Calculated properties

We ran r2SCAN meta-GGA on a neutral B-on-Ni antisite (site 2 of 3) in Ni7B3 [P63mc] (40-atom cell) and found that its density of states within about 0.4 eV of the Fermi level is 0.603 states/eV per atom. When Zn3Sn [P-1] is calculated with r2SCAN meta-GGA, the interband ε2 (3 eV) is 13 and the interband ε2 (5 eV) is 2.2. We ran PET-OMat-S (machine-learned potential) on Mn2Co3In [Cmmm] and found that its lowest optical phonon at the zone centre (negative if imaginary) is 95.60 cm⁻¹. When In2Sn2Te5 [C2/m] is calculated with r²SCAN+rVV10, the electron density of states mass is 0.93 m_e, the effective density of conduction states at 300 K is 2.3e+19 per cm³, the distance to the next conduction band is 0.65 eV, the hole mass is 0.34 m_e, the hole density of states mass is 0.42 m_e and the effective density of valence states at 300 K is 6.9e+18 per cm³. We ran PBEsol+SOC on CaMnSb2 [P4/nmm] and found that its net moment is 0.00 μB per atom. When Ta2Se [P4/nmm] (at 600 K) is calculated with r²SCAN+rVV10, the cubic forces at classical thermal displacements percent of harmonic is 20, the four phonon percent of heat carrying phonons scattering is 10 and the tunnelling percent of conductivity is 2. We ran r²SCAN+rVV10 on YAgTeS [P2_1] and found that its gap slope with pressure is -32.8 meV/GPa, its calculated gap slope with log volume is 1.96 eV, its calculated least direct gap slope with log volume is 1.85 eV and its hydrostatic bulk modulus is 59.8 GPa. We ran HSE06 + SOC on CaCuP [P6_3/mmc] and found that its undoped Seebeck coefficient (300 K) is 348 μV/K, its undoped Seebeck coefficient (600 K) is 177 μV/K and its undoped Seebeck coefficient (900 K) is 123 μV/K. When WB2 (P63/mmc) is measured, the resistivity is 23.49 μΩ cm (polycrystal, 295 K, four-point probe). We ran PBEsol + SOC on hP12-WB2 [P63/mmc] and found that its resistivity at 300 K (a) is 16 μΩ cm and its resistivity at 300 K (c) is 8.4 μΩ cm. We ran r²SCAN + SOC on holes in Li2BaSi [Pmmn] (remark: The undoped crystal's own electrons and holes change the coefficient by 10 μV/K or more up to 10²⁰ per cm³ at 300 K, up to 10²⁰ at 600 K and up to 10²⁰ at 900 K, and the second set's often at heavier doping and lower temperature too. Those values hang on the overlap, and on giving electrons and holes the same relaxation time. r2SCAN can close a real gap. HSE06 gives these bands no gap) and found that its Seebeck coefficient at 600 K (doping 1e+18 per cm³) is 14 μV/K, its Seebeck coefficient at 600 K (doping 1e+19 per cm³) is 15 μV/K, its Seebeck coefficient at 600 K (doping 1e+20 per cm³) is 31 μV/K and its Seebeck coefficient at 600 K (doping 1e+21 per cm³) is 37 μV/K. We ran r2SCAN meta-GGA on BaCo2Si [P6_3/mmc] (-3.6% biaxial strain in the (0001) plane) and found that its net moment is 0.76 μB per atom. When Sr4STe2Se [Cmmm] is calculated with MACE-MPA-0+D3(BJ) (machine-learned potential), the energy of mixing from Sr4SSe3 and Sr4STe3 in the Cmmm structure is 39.01 meV/atom. We ran r2SCAN meta-GGA on YNiAl2 [Cmcm] and found that its unscreened plasma energy of free electrons is 3.93 eV, its least unscreened plasma energy over polarisations is 3.07 eV, its lowest plasmon is 14.77 eV, its plasmonic quality −ε1/ε2 at 633 nm is 0.05, its sunlight absorbed by an opaque piece is 44 % and its daylight through a 10 nm film is 24 %. When HfSnPtSe3S3 [P1] is calculated with r²SCAN+rVV10, the mean distance from Se to its 3 nearest neighbours is 2.637 Å. When electron carriers in RbLiCrO4 [P31c] is calculated with r²SCAN + SOC (remark: The electrons are so heavy that they may hop rather than move in bands, which the calculation assumes), the Seebeck coefficient at 900 K (doping 1e+18 per cm³) is -875 μV/K, the Seebeck coefficient at 900 K (doping 1e+19 per cm³) is -676 μV/K, the Seebeck coefficient at 900 K (doping 1e+20 per cm³) is -478 μV/K and the Seebeck coefficient at 900 K (doping 1e+21 per cm³) is -278 μV/K. When Ca2YGaO [P4/mmm] is calculated with r2SCAN meta-GGA, the resistivity times mean free path along worst axis is 590 ×10⁻¹⁶ Ω m². We ran DFT (PBEsol) on Sc4NiPt2Pd [R-3m] and found that its density of states within about 0.2 eV of the Fermi level is 0.669 states/eV per atom. When KAuS3 (001) [C2/c] (3.4 Å film) is calculated with HSE06 hybrid DFT, the calculated smallest direct gap is 3.281 eV. We ran r²SCAN+rVV10 with HSE06 band edges on a ScPtSb (100)/tetragonal BaTiO3 (100) stack and found that its valence offset (film less substrate) is 3.51 eV and its conduction offset (film less substrate) is 1.00 eV. We ran r²SCAN+rVV10 on Cu2HgSnS4 [I-42m] and found that its volume is 21.0 Å³ per atom. When BaFeGaAl2 [P4/mmm] is calculated with r2SCAN meta-GGA, the net moment is 0.00 μB per atom. We ran r2SCAN meta-GGA on CuMg5O6 [C2/m] (at 600 K) and found that its median free path (heat carriers) is 18 nm, its median speed (heat carriers) is 5.2 km/s and its median lifetime (heat carriers) is 3.6 ps. We ran HSE06 hybrid DFT on LaYO3 [P63/mmc] and found that its energy of formation is -3.60 eV per atom. When TiCuIn [Cmcm] is calculated with r2SCAN meta-GGA, the nearest neighbours (Cu–In) is 2.65 Å and the nearest neighbours (Ti–Cu) is 2.68 Å.